First-principles data

At the the learned potential PET-MAD, at its own relaxed structure and not DFT's level, KAsO2 (potassium arsenite) (Ima2) shows a MLIP equilibrium volume V0 of 18.95 Å³/atom, a formation energy ΔEf predicted by a machine-learned interatomic potential (MLIP) for its own relaxed structure of -1.557 eV atom⁻¹ and an energy above hull after MLIP-only relaxation of 113 meV per atom. According to r2SCAN+rVV10, KTaTe3 (Cmc2_1) has a mass density of 6.05 g cm⁻³, a formation energy ΔEcp relative to the most competing phases of 21 meV per atom, an energy of cohesion of 4.01 eV atom⁻¹ and an electronic density of states at the Fermi level N(EF) of 0.20 per eV per atom. According to r2SCAN, KAgCaF6 (R-3) has a mass density of 3.23 g cm⁻³, a formation energy ΔEcp relative to the most competing phases of 114 meV per atom and an energy of cohesion of 3.82 eV atom⁻¹. At the r2SCAN+rVV10 level, RbTa2AsS2 (P63/mmc) shows a calculated VBM–CBM gap of 0.00 eV. According to SevenNet-l3i5 (machine-learned potential), V (Im-3m) has an atomic volume of 13.5 Å³/atom. When V (Im-3m) is measured, the volume is 13.83 Å³/atom (diffraction). At the PBEsol level, AlB2-type yttrium diboride (P6/mmm) shows an elastic stiffness constant C33 of 348.1 GPa, an elastic stiffness constant C44 of 171.5 GPa, a Poisson's ratio νH in the Hill approximation of 0.146, a longitudinal wave speed cL in a polycrystal of 8.642 km s⁻¹, a transverse acoustic velocity vT in polycrystalline form of 5.566 km s⁻¹ and an elastic-constant Debye temperature TD of 798.6 K. According to r2SCAN, FeMoF6 (R-3) has a calculated direct band gap of 0.55 eV. According to PBEsol, Mg5InGa (P4/mmm) has a mass density of 3.32 g cm⁻³ and an electronic density of states at the Fermi level N(EF) of 0.35 per eV per atom. According to r2SCAN, La2Zn3Al (P6/mmm) has a total magnetic moment per atom of 0.15 Bohr magnetons per atom. According to revPBE+D3(BJ), AlB2N2P (Cm) has a calculated VBM–CBM gap of 0.00 eV. According to r2SCAN, Mn4O(CN2)3 (C2) has an atomic volume of 11.3 Å³/atom. According to RPBE, Ga2AlSb3 (I-4m2) has an atomic volume of 30.9 Å³/atom.